Experimental results

Experiment gives HoH9C4N2O8 (Pca21, 96 atoms per cell, 180 K, diffraction) a cell volume V of 908.7 Å³. Experiment gives BH5C6O2F2 (P21/c, 64 atoms per cell, 100 K, diffraction) a cell volume V of 652.7 Å³.